DFT results

[r2SCAN meta-GGA] ScZrIn6 in P4/mmm: mean Bader basin volume V_Bader of Sc = 13.2 Å3, mean Bader basin volume V_Bader of Zr = 18.0 Å3, mean Bader basin volume V_Bader of In = 24.8 Å3
[r2SCAN meta-GGA] NdTeF in P4/nmm: E_form = -2.90 eV per atom
[r2SCAN meta-GGA] L12 MgAg3 in Pm-3m: bulk modulus K = 88 GPa
[r2SCAN meta-GGA] Pd4CuAs2 in P4/mmm: maximum ρλ over the transport axes = 10.2 ×10⁻¹⁶ Ω m²
[r2SCAN meta-GGA] Mg6GaSn5 in P2/m: bulk modulus K = 51 GPa
[optB86b-vdW] Sn2TaSe4Te2 in C2/m, -0.5% biaxial strain in the (001) plane: theoretical E_gap = 0.00 eV
[r²SCAN+rVV10] HfSbS4 in C2/m: elastic constant C44 = 42.7 GPa, elastic constant C55 = 31.1 GPa, elastic constant C66 = 15.9 GPa, elastic constant C15 = -12.2 GPa, elastic constant C25 = -9.6 GPa, elastic constant C35 = -36.1 GPa
[r²SCAN shifted to the HSE06 gap] Ca2ZnAsP in Cmc21: refractive index along the a axis at 589 nm = 3.41, nb(589 nm) = 3.52, refractive index along the c axis at 589 nm = 3.51
[r2SCAN meta-GGA] 4H-carborundum, V_Si-Ti_Si (remark: Ti_Si–v_Si(-4) may not be converged; Ti_Si–v_Si can rearrange into a lower defect): (3-/4-) thermodynamic transition level above the valence band edge = 2.70 eV
[PBE0] Ba5Nb4O15 in P-3m1: theoretical smallest direct gap = 5.02 eV; vs lab value: smallest direct gap = 3.9 eV (powder, diffuse reflectance)
[r2SCAN meta-GGA] zinc-blende indium monophosphide in F-43m, V_In-Be_In (remark: Be_In–v_In can rearrange into a lower defect): metastable (-/2-) thermodynamic transition level above the valence band edge = 0.58 eV, metastable (2-/3-) thermodynamic transition level above the valence band edge = 0.66 eV
[SG4] ordered Ge0.4Sn0.6 in R3m, +4.5% biaxial strain in the (0001) plane: strain energy per atom = 35.67 meV/atom, mean in-plane normal stress in the tension-positive convention = 4.128 GPa
[r2SCAN meta-GGA] NbPt in P4/mmm: shear modulus G = 124 GPa, elastic modulus = 318 GPa, Poisson ratio = 0.29, crystal density = 14.8 g/cm³, bulk modulus = 248 GPa, universal anisotropic index = 1.0
[PBEsol+DMFT] (1 1 0) WMo2Co2 surface in I4mm, 10.9 Å film: maximum long-time d-shell magnetic moment in the paramagnetic phase = 0.704 μ_B, largest instantaneous d-shell moment m_inst = 1.837 μ_B, quasi-particle mass in units of the bare band mass = 1.703
[r2SCAN meta-GGA] CsNaHgF6 in P312: magnetic moment = 0.00 μB per atom
[rev-vdW-DF2] InGeTe3 in R-3: E_form = -0.16 eV per atom